Computed values

ZnAu10Mg6 (#162) was studied in r2SCAN meta-GGA, where its interband ε2 (3 eV) equals 4.7 and its interband ε2 (5 eV) equals 3.6.

Within HSE06 hybrid DFT, NbLaCa2O6 (#146) is found to have a theoretical widest gap near the Fermi level of 5.425 eV and a theoretical gap between filled and empty levels of 5.425 eV.

Within r2SCAN + spin-orbit coupling, LiHSO4 (P21/c) is found to have a valence spin splitting of 0.00 meV, a valence spin splitting coefficient α of 0.00 eV Å, a conduction spin splitting of 0.00 meV and a conduction spin splitting coefficient α of 0.00 eV Å.

(NH4)2Cd3(SO4)3(OH)2·2H2O (#36) was studied in r2SCAN+rVV10, where its hole mass (along c) equals 7.5 m_e, its hole mass (along b) equals 20 m_e and its hole mass (along a) equals 24 m_e.

MgScZr (I4mm) was studied in PET-MAD-S 1.6 (machine-learned potential), where its bulk modulus equals 55 GPa.

A N vacancy next to a B dopant on a Si site in sinoite (Si2N2O) was studied in HSE06 hybrid DFT (remark: B_Si–v_N can rearrange into a lower defect), where its net spin moment (charge 0) equals 0 μB and its net spin moment (charge -2) equals 0 μB.

ScAm6O12 (R-3) was studied in r2SCAN meta-GGA, where its bulk modulus equals 159 GPa.

Within r2SCAN+rVV10, Sn0.72Al0.19Ga0.09O1.86 glass (remark: a learned potential made the glass) is found to have a density of 6.008 g/cm³, a Young's modulus of 131.747 GPa, a mean coordination of the cations of 5.531, a mean bond length of 2.015 Å and a formation energy of -2.006 eV/atom.

PdTi2B2 (#65) was studied in r2SCAN meta-GGA, where its theoretical band gap equals 0.00 eV.

IrZnLa2O6 (#148) was studied in r2SCAN meta-GGA, where its magnetisation equals 0.093 T.

Within r2SCAN+U, Sn2VF6 (C2/c) is found to have a net magnetic moment of 0.00 μB per atom.

Within r2SCAN meta-GGA, Cs2K2B10O17 (C2/c) is found to have a mean Bader charge (Cs) of 0.91 e, a mean Bader charge (K) of 0.88 e, a mean Bader charge (B) of 2.43 e and a mean Bader charge (O) of -1.64 e.

Within r2SCAN+rVV10, PtSi2S6 (#162) is found to have a formation energy of -0.64 eV per atom.

Within MACE-MPA-0 (machine-learned potential), AuPtTi2 (#123) is found to have a lowest optical phonon at the zone centre (negative if imaginary) of 56.70 cm⁻¹.

Within r2SCAN with HSE06 band edges, changchengite (IrBiS) is found to have a p type limit above valence band of -0.64 eV and a n type limit below conduction band of -0.11 eV.

Within r2SCAN meta-GGA, elpasolite Cs2KInF6 (Fm-3m) is found to have a gap slope with pressure of 94.0 meV/GPa, a theoretical gap slope with log volume of -3.52 eV, a theoretical least direct gap slope with log volume of -4.95 eV and a hydrostatic bulk modulus of 37.4 GPa.

Within r2SCAN meta-GGA, Ti5Pd (P4/mmm) is found to have a shear modulus of 35.0 GPa, a Young's modulus of 95.5 GPa, a Poisson ratio of 0.36, a density of 5.72 g/cm³, a hydrostatic bulk modulus of 113 GPa and a universal anisotropy index of 3.4.

Within r2SCAN meta-GGA, In2CuSc (#139) is found to have a density of 7.24 g/cm³, an energy above competing phases of 11 meV/atom, a cohesive energy of 3.55 eV/atom and a states at Fermi level of 0.29 per eV per atom.

Within r2SCAN+rVV10 with HSE06 band edges, a Li dopant on a Cd site in AlCd2AgTe4 (#121) is found to have a transition level above valence band (0/-1) of 0.06 eV and a transition level below conduction band (0/-1) of 1.77 eV.

Within r2SCAN+rVV10 shifted to the HSE06 gap, C17H13ClN2O (#2) is found to have an onset of direct absorption at 1 per μm of 3.34 eV, a theoretical onset above band gap of 0.12 eV, an onset of direct absorption at 10 per μm of 3.52 eV, a direct absorption at 589 nm of 0.00 per μm and an efficiency of an ideal solar cell 0.5 μm thick by direct absorption of 2.0 %.

In the lab, Ti2MgO5 (Cmcm) shows a formation enthalpy of -2509 kJ/mol (298 K, NIST-JANAF thermochemical tables). karrooite (Ti2MgO5) (#63) was studied in optB86b-vdW, where its formation energy equals -3.19 eV per atom.

Within r2SCAN+rVV10, Cs2GeSe4 (#12) (at 300 K) is found to have a median free path (heat carriers) of 11 nm, a median speed (heat carriers) of 1.3 km/s and a median lifetime (heat carriers) of 6.7 ps.

A Fe dopant on a Zn site in stannite SnZnCu2S4 (1 in 4) was studied in r2SCAN meta-GGA, where its net spin moment of the cell equals 4 μB and its largest spin moment on one atom equals 3.295 μB.

Measurements on CaCO3 (R-3c) find a Debye temperature of 495 K (298 K, from elastic constants, sound velocities). Within r2SCAN meta-GGA, CaCO3 (P321) is found to have a highest phonon frequency of 1560 cm-1, a highest longitudinal phonon frequency at gamma of 1560 cm-1, a mean phonon frequency of 542 cm-1, a Debye temperature of the mean phonon frequency of 1040 K, a widest phonon gap of 311 cm-1 and a zero point energy of 100.8 meV/atom.

Fe6Sr4O13 (#45) was studied in r2SCAN+U, where its mean Bader basin volume (Sr) equals 16.0 Å³, its mean Bader basin volume (Fe) equals 8.5 Å³ and its mean Bader basin volume (O) equals 13.6 Å³.

Within r2SCAN meta-GGA, PdIrLaSb2 (#129) is found to have a reflectance (450 nm) of 41 %, a reflectance (550 nm) of 39 %, a reflectance (633 nm) of 40 % and a reflectance (650 nm) of 40 %.

Within r2SCAN+D4, the (001) Ge2Si5H2 surface (#39) is found to have a surface energy of 0.05 J/m².

Cu2PtTi (#123) (on the lattice of HfPtCu2) was studied in OFR2, where its net magnetic moment equals 0.27 μB per atom.

SnHgAg2SeS3 (#8) was studied in r2SCAN+rVV10 (remark: may be too low, without LO-TO splitting), where its highest phonon frequency equals 345 cm-1.

In experiments on CdNa2Ge2S6 (Cc), the volume is 23.93 Å³/atom (293 K, diffraction). Within PBE+D3, CdNa2Ge2S6 (#9) is found to have a volume of 23.6 Å³ per atom.

Within r2SCAN + spin-orbit coupling, CaZnSn (P63mc) (remark: The undoped crystal's own electrons and holes change the coefficient by 10 μV/K or more up to 10²⁰ per cm³ at 300 K, up to 10²⁰ at 600 K and up to 10²⁰ at 900 K, and the second set's often at heavier doping and lower temperature too. Those values, of which some even have their sign reversed, hang on the overlap, and on giving electrons and holes the same relaxation time. r2SCAN can close a real gap) is found to have a undoped Seebeck coefficient with scattering by density of states (300 K) of -2 μV/K, a undoped Seebeck coefficient with scattering by density of states (600 K) of 6 μV/K and a undoped Seebeck coefficient with scattering by density of states (900 K) of 13 μV/K.

Within r2SCAN + spin-orbit coupling, AlYO3 (#26) is found to have a valence spin splitting of 0.00 meV and a conduction spin splitting of 0.00 meV.